Sr₂Pd₃Ag (R3̄m) by r2SCAN → critical temperature for superconductivity with Coulomb parameter μ* = 0.10 0.00 K, critical temperature for superconductivity with Coulomb parameter μ* = 0.16 0.00 K
MgCoO(PO₄) (P1̄) by r²SCAN+U → stiffness matrix element C45 5.9 GPa, stiffness matrix element C46 11.5 GPa, stiffness matrix element C56 10.7 GPa
Cs₂BeP₂Se₆ (C2/c) by r²SCAN+rVV10 → electric field gradient V_zz at Cs 3.94 ×10²¹ V/m², asymmetry parameter η of the Cs EFG tensor 0.47, size of the Cs NMR quadrupolar coupling C_Q 0.326 MHz, position of the highest-frequency peak in the cesium NQR spectrum 0.068 MHz, electric field gradient V_zz at Be 0.128 ×10²¹ V/m², asymmetry parameter η of the Be EFG tensor 0.24
TaMo2N (C2/m), on the lattice of TaV2N by PBEsol → lowest optical-branch frequency at the BZ center (negative for an imaginary mode) 158.7 cm^-1
Ca₃Se₂S (P3̄m1) by r²SCAN+rVV10 → average on-site IFC (Ca) 85 N/m, average on-site IFC (Se) 92 N/m, average on-site IFC (S) 86 N/m
MnAu₅Al₂ (Pbam) by r2SCAN → Mn 3d partial density of states at the Fermi level per eV per Mn atom 0.29, Au 5d partial density of states at the Fermi level per eV per Au atom 0.058, Al 3p partial density of states at the Fermi level per eV per Al atom 0.26
wurtzite zinc telluride, hexagonal wurtzite as starting point by r²SCAN+D3(BJ) → calculated electronic band gap 1.8 eV; vs experiment: ZnTe (P63mc): band gap 2.3 eV (nanostructure, micro-photoluminescence of single nanowires at room temperature)
GdPdCd (P6̄2m) by r2SCAN → interband contribution to ε_2 at 0.5 eV 98, interband contribution to ε_2 at 0.75 eV 52, interband contribution to ε_2 at 1 eV 31, interband contribution to ε_2 at 1.25 eV 23, interband contribution to ε_2 at 1.5 eV 17, interband contribution to ε_2 at 2 eV 15
Ba2ZnSi2S7 (C2/c), at 600 K by r²SCAN+rVV10 → 100 × F_cubic/F_harmonic at classical thermal displacements 25, 4ph percentage of the scattering rate of heat-carrying modes 11, percentage of κ_lat carried by phonon coherences 19
AgScSnSe₃ (Cmcm) by r2SCAN → valence-band separation E_v1 − E_v2 0.23 eV
RbLiSO₃·2H₂O (Cm) by r2SCAN → 4p orbital population per Rb atom (occupied states) 6.0, band center ε_4p − E_VBM of occupied Rb states -9.70 eV, 1s orbital population per H atom (occupied states) 0.4, band center ε_1s − E_VBM of occupied H states -7.65 eV, 3p orbital population per S atom (occupied states) 2.1, band center ε_3p − E_VBM of occupied S states -5.06 eV
ZnBeTe₂ (Pmn2₁) by r²SCAN and r²SCAN+rVV10 → high-frequency dielectric constant 7.38, ionic permittivity 1.94, optical refractive index 2.72, n_max − n_min 0.034, below-gap reflectance 0.213, electronic polarizability 16.3 Å³ per formula unit
HfMoN (P4/nmm) by LDA → average DOS within approximately ±0.2 eV of the Fermi level 0.401 states/eV per atom
m-MgB₁₂C₂ by r²SCAN shifted to the HSE06 gap → principal refractive index at 589 nm (37° from a) 2.69, refractive index at 589 nm for light polarized along b 2.69, n (λ = 589 nm, E at 53° to c) 2.81
AgTaO3 (R-3c), Ta vacancy by HSE06 → transition level ε(3-/3+) measured from the VBM 0.91 eV, transition level ε(3-/3+) measured down from the CBM 2.46 eV, transition level ε(4-/3-) measured from the VBM 1.05 eV, transition level ε(4-/3-) measured down from the CBM 2.33 eV, transition level ε(5-/4-) measured from the VBM 1.13 eV, transition level ε(5-/4-) measured down from the CBM 2.25 eV
half-Heusler TiPtGe, T = 300 K by r2SCAN → phonon frequency below which 50% of the heat is carried for a grain size of 100 nm 85 cm^-1, phonon frequency below which 90% of the heat is carried for a grain size of 100 nm 143 cm^-1
Ca₃NiGa₃Si₂ (P6̄2m) by r2SCAN → modulus of rigidity 50.0 GPa, modulus of elasticity 121 GPa, Poisson's ratio 0.21, ρ_calc 4.26 g/cm³, bulk modulus of elasticity 69.2 GPa, A_U 0.29
In₂SnSiP₄ (Fmm2) by r2SCAN → real dielectric function ε_1(633 nm) 7.2, dielectric loss factor ε″ at 633 nm wavelength 10
Rb3Ta2AsS11 (Cc) by HSE06 → mean atomic volume 28 Å^3/atom; vs experiment: volume 25.67 Å³/atom (100 K, diffraction)
osmium sesquisilicide (Os₂Si₃) (Pbcn), missing Os atom, 4c site at fractional coordinates (0, 0.04, 0.25), growth optimized for forming this defect by r²SCAN with HSE06 band edges (remark: further charges may be stable) → formation energy at the VBM for charge state +2 0.42 eV, formation energy at the VBM for charge state +1 1.46 eV, formation energy at the VBM for charge state 0 2.31 eV, formation energy at the VBM for charge state -1 3.42 eV, formation energy at the VBM for charge state -2 4.37 eV
NH4BeF3 (P21/c) by r²SCAN+rVV10 → mean atomic volume 9 Å^3/atom; vs experiment: NH4BeF3 (Pc): volume 9.49 Å³/atom (diffraction)
Ba2ScZrO6 (Fm-3m) by r2SCAN → modulus of rigidity 78.8 GPa, modulus of elasticity 200 GPa, Poisson's ratio 0.27, ρ_calc 5.70 g/cm³, bulk modulus of elasticity 142 GPa, A_U 0.13
MoSn₂ (I4/mcm) by r2SCAN → mean atomic volume 21 Å^3/atom
MgIn2SiN4 (I-42m) by PBEsol → lowest optical-branch frequency at the BZ center (negative for an imaginary mode) 142.7 cm^-1, one-third of the trace of the high-frequency dielectric tensor 6.070, directionally averaged long-wavelength refractive index 2.464
C₁₀H₁₀Br₂N₂ (P1̄) by HISS → electron band mass 1.81 m_e
SrY₂Ag (P4mm) by r2SCAN → nearest-neighbour bond length d(Y–Ag) 3.06 Å, nearest-neighbour bond length d(Sr–Ag) 3.45 Å, smallest yttrium–yttrium separation d_min 3.56 Å
Zn₃Ga₂Te₆ (C2) by r²SCAN+rVV10 → ratio of bulk modulus to shear modulus 1.77, speed of sound (longitudinal) 3.57 km s⁻¹, transverse acoustic velocity 2.03 km s⁻¹, average sound velocity 2.25 km s⁻¹, Debye temperature (Θ_D) 218 K, κ_min 0.45 W/(m·K)
La₂IrS₅ (Pbam) by r2SCAN → band center ε_3p − E_F of occupied S states -2.82 eV
Sc₆Pd₇Al₁₆ (Fm3̄m) by r2SCAN → √⟨u²⟩ per Cartesian component for Sc at 0 K 0.048 Å, √⟨u²⟩ per Cartesian component for Pd at 0 K 0.038 Å, √⟨u²⟩ per Cartesian component for Al at 0 K 0.051 Å
Ca2SnO4 (Pbca), no spin by r²SCANh → calculated electronic band gap 4.7 eV; vs experiment: Ca2SnO4 (Pbam): band gap 5.05 eV
Ti₂Ni₉Pd (P4/mmm) by r2SCAN → worst-axis ρ_0λ 35.6 ×10⁻¹⁶ Ω m², spin polarisation of the current 22 %
GdMgZn₂ (Fm3̄m) by r2SCAN → DOS(E_F) 0.33 per eV per atom